[DFT-r2SCAN] SmCoC2 (Amm2): Eliashberg coupling constant λ = 0.25, proportion of the total e-ph coupling strength λ carried by the three lowest-lying branches = 23 %, Tc (superconducting, no 4f moments) = 0.00 K, SC transition temperature including gap anisotropy in the absence of 4f moments = 0.00 K, renormalized Sommerfeld coefficient γ0(1 + λep) = 3.7 mJ/(K² mol of formula units), density of states at the Fermi level for both spins = 0.32 per eV per atom
[PBEsol + spin-orbit coupling] LaIrAs (I4₁md): Eliashberg coupling constant λ = 0.84, proportion of the total e-ph coupling strength λ carried by the three lowest-lying branches = 36 %, superconducting transition temperature = 4.4 K, Tc (anisotropic) = 4.5 K, McMillan Tc = 4.6 K, superconducting transition temperature from the Allen–Dynes formula = 4.8 K [lab value: electron–phonon coupling constant = 0.58 (by McMillan's formula, review quoting the group's 2014 measurements), superconducting temperature = 3.1 K]
[DFT-PBEsol] MnCo₄Ge₆ (I4̄2m): electron-phonon coupling strength in the minority spin channel = 0.69, minority-spin transport electron-phonon coupling constant = 0.68
[DFT-r2SCAN] Mg₄Rh₇As₆ (Im3̄m): Eliashberg coupling constant λ = 0.33, proportion of the total e-ph coupling strength λ carried by the three lowest-lying branches = 8 %, superconducting transition temperature = 0.00 K, Tc (anisotropic) = 0.00 K, renormalized Sommerfeld coefficient γ0(1 + λep) = 18 mJ/(K² mol of formula units), density of states at the Fermi level for both spins = 0.33 per eV per atom
[DFT-r2SCAN] Rh2P (Fm-3m): Eliashberg coupling constant λ = 0.18, proportion of the total e-ph coupling strength λ carried by the three lowest-lying branches = 60 %, superconducting transition temperature = 0.00 K, Tc (anisotropic) = 0.00 K, renormalized Sommerfeld coefficient γ0(1 + λep) = 2.5 mJ/(K² mol of formula units), density of states at the Fermi level for both spins = 0.30 per eV per atom [lab value: superconducting temperature = 1.3 K (C1)]
[DFT-r2SCAN] Nb₂CTeSe (P3m1): Eliashberg coupling constant λ = 0.31, proportion of the total e-ph coupling strength λ carried by the three lowest-lying branches = 18 %, superconducting transition temperature = 0.00 K, Tc (anisotropic) = 0.00 K, renormalized Sommerfeld coefficient γ0(1 + λep) = 2.9 mJ/(K² mol of formula units), density of states at the Fermi level for both spins = 0.19 per eV per atom
[PBEsol + spin-orbit coupling] Y₃Ir₂AuIn₃ (P6̄2m): Eliashberg coupling constant λ = 0.52, proportion of the total e-ph coupling strength λ carried by the three lowest-lying branches = 23 %, superconducting transition temperature = 1.0 K, Tc (anisotropic) = 1.1 K, McMillan Tc = 1.1 K, superconducting transition temperature from the Allen–Dynes formula = 1.2 K